Calculated properties

[r²SCAN and r²SCAN+rVV10] B1 PbTe: high-frequency dielectric constant ε∞ = 23.5, lattice contribution to the permittivity ε_latt = 252, refraction index = 4.84, birefringence = 0.000, sub-gap reflectivity R = 0.433, electronic polarizability αe = 14.4 Å³ per formula unit; vs experiment: electronic permittivity 33 (cubic), refractive index 5.48 (at 18520 nm)
[r²SCAN and r²SCAN+rVV10] AsO2 in Pnma: high-frequency dielectric constant ε∞ = 3.51, lattice contribution to the permittivity ε_latt = 6.06, refraction index = 1.87, birefringence = 0.111, sub-gap reflectivity R = 0.092, electronic polarizability αe = 4.37 Å³ per formula unit
[HSE] In2S3 in No. 169: high-frequency dielectric constant ε∞ = 5.29, refraction index = 2.30, birefringence = 0.018, sub-gap reflectivity R = 0.155, electronic polarizability αe = 18.1 Å³ per formula unit; vs experiment: In2S3 (β, I41/amd): electronic permittivity 6.5 (300 K, n-type); In2S3 (γ, P-3m1): refractive index 2.84 (300 K, Sb-doped)
[r²SCAN] AlGaO3 in No. 155: high-frequency dielectric constant ε∞ = 3.50, lattice contribution to the permittivity ε_latt = 8.63, refraction index = 1.87, birefringence = 0.023, sub-gap reflectivity R = 0.092, electronic polarizability αe = 4.92 Å³ per formula unit
[HSE] As2HfO7 in No. 15: high-frequency dielectric constant ε∞ = 3.06, refraction index = 1.75, birefringence = 0.061, sub-gap reflectivity R = 0.074, electronic polarizability αe = 13.6 Å³ per formula unit
[HSE] AgSbO3 in Fd-3m: high-frequency dielectric constant ε∞ = 3.90, refraction index = 1.98, birefringence = 0.000, sub-gap reflectivity R = 0.107, electronic polarizability αe = 7.98 Å³ per formula unit
[r²SCAN] BaC2MgO6 in No. 167: high-frequency dielectric constant ε∞ = 2.69, lattice contribution to the permittivity ε_latt = 7.66, refraction index = 1.64, birefringence = 0.171, sub-gap reflectivity R = 0.059, electronic polarizability αe = 10.5 Å³ per formula unit; vs experiment: refractive index 1.694 (at 589 nm, in the basal plane, 298 K, immersion)
[HSE] Al2Mg2N4Sr in No. 8: high-frequency dielectric constant ε∞ = 4.67, refraction index = 2.16, birefringence = 0.057, sub-gap reflectivity R = 0.135, electronic polarizability αe = 14.6 Å³ per formula unit
[r²SCAN+U and HSE06] BaCo(PO4)2 in R-3: high-frequency dielectric constant ε∞ = 4.24, lattice contribution to the permittivity ε_latt = 7.45, refraction index = 2.06, birefringence = 0.174, sub-gap reflectivity R = 0.120, electronic polarizability αe = 18.0 Å³ per formula unit
[r²SCAN and r²SCAN+rVV10] BaS4Tm2 in No. 62: high-frequency dielectric constant ε∞ = 5.52, lattice contribution to the permittivity ε_latt = 8.18, refraction index = 2.35, birefringence = 0.061, sub-gap reflectivity R = 0.162, electronic polarizability αe = 24.7 Å³ per formula unit
[HSE] MnFeGaO4 in Imma: high-frequency dielectric constant ε∞ = 4.51, refraction index = 2.12, birefringence = 0.025, sub-gap reflectivity R = 0.129, electronic polarizability αe = 9.87 Å³ per formula unit
[HSE] BaF6Zr in No. 67: high-frequency dielectric constant ε∞ = 2.36, refraction index = 1.54, birefringence = 0.018, sub-gap reflectivity R = 0.045, electronic polarizability αe = 8.94 Å³ per formula unit